When MnNi$_4$Al$_6$ intermetallic in Immm, orthorhombic (double counting: fixed, bands: pbesol, kelvin: 600) is calculated with PBEsol+DMFT at 600 K with a fixed double counting, paramagnetic, the gap in the paramagnetic DMFT spectral function is 0.0 eV, the largest long-lived local moment of the paramagnet along a single axis from dynamical mean-field theory is 1.66 μB and the largest DMFT instantaneous on-site magnetic moment (z component) is 2.37 μB.
We ran PBEsol+DMFT at 600 K with a fixed double counting, paramagnetic on TiNbIr$_2$ intermetallic in I4/mmm, tetragonal (double counting: fixed, bands: pbesol, kelvin: 600) and found that its gap in the paramagnetic DMFT spectral function is 0.0 eV, its m*/m$_{DFT}$ from DMFT is 1.14, its DMFT electronic specific heat coefficient per formula unit is 12.2 mJ/(mol K²), its long-time local moment from DMFT is 0.22 μB and its equal-time local moment from DMFT is 1.715 μB.
We ran PBEsol+DMFT at 600 K, paramagnetic on manganese niobium oxide (MnNb$_{15}$O$_{11}$) in P4/mmm, tetragonal (double counting: following, bands: pbesol, kelvin: 600) and found that its gap in the paramagnetic DMFT spectral function is 0.0 eV, its m*/m$_{DFT}$ from DMFT is 1.15, its DMFT electronic specific heat coefficient per formula unit is 33.9 mJ/(mol K²), its largest long-lived local moment of the paramagnet along a single axis from dynamical mean-field theory is 0.29 μB and its largest DMFT instantaneous on-site magnetic moment (z component) is 1.92 μB.
When Ti$_5$Sn$_3$ intermetallic in P6$_3$/mcm, hexagonal is calculated with r2SCAN+DMFT at 600 K with a fixed double counting, paramagnetic, the gap in the paramagnetic DMFT spectral function is 0.0 eV, the m*/m$_{DFT}$ from DMFT is 1.27, the largest DMFT instantaneous on-site magnetic moment (z component) is 1.64 μB and the largest long-lived local moment of the paramagnet along a single axis from dynamical mean-field theory is 0.21 μB.
We ran r2SCAN+DMFT at 600 K with a fixed double counting, paramagnetic on Hf3Pd4P4 in Pm and found that its gap in the paramagnetic DMFT spectral function is 0.0 eV, its m*/m$_{DFT}$ from DMFT is 1.00, its DMFT electronic specific heat coefficient per formula unit is 2.2 mJ/(mol K²), its largest DMFT instantaneous on-site magnetic moment (z component) is 0.77 μB and its largest long-lived local moment of the paramagnet along a single axis from dynamical mean-field theory is 0.00 μB.
When iron cobalt boride (FeCoB) in Fmmm, orthorhombic (j: 1.0, double counting: fixed, bands: r2scan, kelvin: 600) is calculated with r2SCAN+DMFT at 600 K with J = 1 eV and a fixed double counting, paramagnetic, the gap in the paramagnetic DMFT spectral function is 0.0 eV, the largest long-lived local moment of the paramagnet along a single axis from dynamical mean-field theory is 1.31 μB and the largest DMFT instantaneous on-site magnetic moment (z component) is 2.14 μB.
When Ti3Co3GaGe2 in P-62m (double counting: fixed, bands: pbesol, kelvin: 600) is calculated with PBEsol+DMFT at 600 K with a fixed double counting, paramagnetic, the gap in the paramagnetic DMFT spectral function is 0.0 eV, the m*/m$_{DFT}$ from DMFT is 1.62, the DMFT electronic specific heat coefficient per formula unit is 39.0 mJ/(mol K²), the largest long-lived local moment of the paramagnet along a single axis from dynamical mean-field theory is 0.48 μB and the largest DMFT instantaneous on-site magnetic moment (z component) is 1.63 μB.
When sodium yttrium vanadium oxide (NaYV$_2$O$_6$) in Pmc2$_1$, orthorhombic (double counting: following, bands: r2scan, kelvin: 600) is calculated with r2SCAN+DMFT at 600 K, paramagnetic, the gap in the paramagnetic DMFT spectral function is 0.0 eV, the largest long-lived local moment of the paramagnet along a single axis from dynamical mean-field theory is 0.50 μB and the largest DMFT instantaneous on-site magnetic moment (z component) is 1.56 μB.
When yttrium zirconium cobalt boride (YZrCo$_6$B$_4$) in Pmmm, orthorhombic is calculated with r2SCAN+DMFT at 600 K with a fixed double counting, paramagnetic, the gap in the paramagnetic DMFT spectral function is 0.0 eV, the m*/m$_{DFT}$ from DMFT is 1.20, the DMFT electronic specific heat coefficient per formula unit is 16.6 mJ/(mol K²), the largest DMFT instantaneous on-site magnetic moment (z component) is 1.39 μB and the largest long-lived local moment of the paramagnet along a single axis from dynamical mean-field theory is 0.10 μB.
Measurements on NiNb3S6 (P6322) find a band gap of 0 eV (metallic, no gap). We ran PBEsol+DMFT at 600 K with a fixed double counting, paramagnetic on nickel niobium sulfide (NiNb$_3$S$_6$) in P6$_3$22, hexagonal and found that its gap in the paramagnetic DMFT spectral function is 0.0 eV, its m*/m$_{DFT}$ from DMFT is 1.65, its DMFT electronic specific heat coefficient per formula unit is 42.5 mJ/(mol K²), its largest DMFT instantaneous on-site magnetic moment (z component) is 1.68 μB and its largest long-lived local moment of the paramagnet along a single axis from dynamical mean-field theory is 0.61 μB.
We ran PBEsol+DMFT at 600 K with J = 0 eV and a fixed double counting, paramagnetic on NiPd$_5$ intermetallic in C2/m, monoclinic (j: 0.0, double counting: fixed, bands: pbesol, kelvin: 600) and found that its gap in the paramagnetic DMFT spectral function is 0.0 eV, its largest long-lived local moment of the paramagnet along a single axis from dynamical mean-field theory is 0.71 μB and its largest DMFT instantaneous on-site magnetic moment (z component) is 1.03 μB.
We ran PBEsol+DMFT at 600 K with a fixed double counting, paramagnetic on Fe$_5$Co$_4$Sn intermetallic in R-3m, rhombohedral (double counting: fixed, bands: pbesol, kelvin: 600) and found that its gap in the paramagnetic DMFT spectral function is 0.0 eV, its largest long-lived local moment of the paramagnet along a single axis from dynamical mean-field theory is 2.48 μB and its largest DMFT instantaneous on-site magnetic moment (z component) is 2.70 μB.
When Fe2Co4AlGe in P4/mmm (double counting: fixed, kelvin: 600) is calculated with r2SCAN+DMFT at 600 K with a fixed double counting, paramagnetic, the gap in the paramagnetic DMFT spectral function is 0.0 eV, the largest long-lived local moment of the paramagnet along a single axis from dynamical mean-field theory is 2.58 μB and the largest DMFT instantaneous on-site magnetic moment (z component) is 2.79 μB.
We ran PBEsol+DMFT at 600 K with a fixed double counting, paramagnetic on Co$_4$Ni$_8$CuZn$_3$ intermetallic in Pm-3m, cubic (double counting: fixed, kelvin: 600) and found that its gap in the paramagnetic DMFT spectral function is 0.0 eV, its largest long-lived local moment of the paramagnet along a single axis from dynamical mean-field theory is 1.70 μB and its largest DMFT instantaneous on-site magnetic moment (z component) is 1.88 μB.
We ran PBEsol+DMFT at 600 K with a fixed double counting, paramagnetic on antiperovskite MgCo$_3$C (double counting: fixed, bands: pbesol, kelvin: 600) and found that its gap in the paramagnetic DMFT spectral function is 0.0 eV, its m*/m$_{DFT}$ from DMFT is 2.00, its DMFT electronic specific heat coefficient per formula unit is 24.3 mJ/(mol K²), its largest long-lived local moment of the paramagnet along a single axis from dynamical mean-field theory is 0.38 μB and its largest DMFT instantaneous on-site magnetic moment (z component) is 1.44 μB.
When magnesium manganese aluminum hydride (Mg$_7$Mn$_4$AlH$_{24}$) in P-42m, tetragonal (j: 0.2, double counting: fixed, bands: r2scan, kelvin: 600) is calculated with r2SCAN+DMFT at 600 K with J = 0.2 eV and a fixed double counting, paramagnetic, the gap in the paramagnetic DMFT spectral function is 0.0 eV, the largest long-lived local moment of the paramagnet along a single axis from dynamical mean-field theory is 0.57 μB and the largest DMFT instantaneous on-site magnetic moment (z component) is 1.51 μB.
We ran r2SCAN+DMFT at 600 K with a fixed double counting, paramagnetic on L21 Co$_2$MnAl and found that its gap in the paramagnetic DMFT spectral function is 0.0 eV.
When iron gallium silicide (Fe$_2$GaSi) in Fm-3m, cubic (double counting: fixed, bands: r2scan, kelvin: 600) is calculated with r2SCAN+DMFT at 600 K with a fixed double counting, paramagnetic, the gap in the paramagnetic DMFT spectral function is 0.0 eV and the m*/m$_{DFT}$ from DMFT is 1.40.
We ran r2SCAN+DMFT at 600 K with a fixed double counting, paramagnetic on W$_7$Mo intermetallic in R-3m, rhombohedral and found that its gap in the paramagnetic DMFT spectral function is 0.0 eV, its m*/m$_{DFT}$ from DMFT is 1.01, its DMFT electronic specific heat coefficient per formula unit is 8.8 mJ/(mol K²), its equal-time local moment from DMFT is 1.7 μB and its long-time local moment from DMFT is 0.06 μB.
When vanadium palladium silicide (VPdSi) in Pnma, orthorhombic (double counting: fixed, bands: r2scan, kelvin: 600) is calculated with r2SCAN+DMFT at 600 K with a fixed double counting, paramagnetic, the gap in the paramagnetic DMFT spectral function is 0.0 eV.
When Fe$_8$Rh$_3$Pd intermetallic in Immm, orthorhombic (u: 6.2, double counting: fixed, bands: r2scan, kelvin: 600) is calculated with r2SCAN+DMFT at 600 K with U = 6.2 eV and a fixed double counting, paramagnetic, the gap in the paramagnetic DMFT spectral function is 0.0 eV, the largest long-lived local moment of the paramagnet along a single axis from dynamical mean-field theory is 2.58 μB and the largest DMFT instantaneous on-site magnetic moment (z component) is 2.80 μB.
We ran r2SCAN+DMFT at 600 K with a fixed double counting, paramagnetic on Ti$_4$MoCo intermetallic in P-3m1, trigonal (double counting: fixed, bands: r2scan, kelvin: 600) and found that its gap in the paramagnetic DMFT spectral function is 0.0 eV, its m*/m$_{DFT}$ from DMFT is 1.18, its DMFT electronic specific heat coefficient per formula unit is 15.9 mJ/(mol K²), its largest long-lived local moment of the paramagnet along a single axis from dynamical mean-field theory is 0.13 μB and its largest DMFT instantaneous on-site magnetic moment (z component) is 1.71 μB.
When LiLa12Co6 in Im-3 is calculated with PBEsol+DMFT at 600 K with a fixed double counting, paramagnetic, the gap in the paramagnetic DMFT spectral function is 0.0 eV, the m*/m$_{DFT}$ from DMFT is 1.14, the DMFT electronic specific heat coefficient per formula unit is 66.6 mJ/(mol K²), the largest DMFT instantaneous on-site magnetic moment (z component) is 1.45 μB and the largest long-lived local moment of the paramagnet along a single axis from dynamical mean-field theory is 0.17 μB.
Experimentally, RuAl (Pm-3m) has a band gap of 0 eV (metallic, no gap). We ran r2SCAN+DMFT at 600 K with a fixed double counting, paramagnetic on B2 RuAl in Pm-3m and found that its gap in the paramagnetic DMFT spectral function is 0.0 eV, its m*/m$_{DFT}$ from DMFT is 1.20, its equal-time local moment from DMFT is 1.361 μB and its long-time local moment from DMFT is 0.10 μB.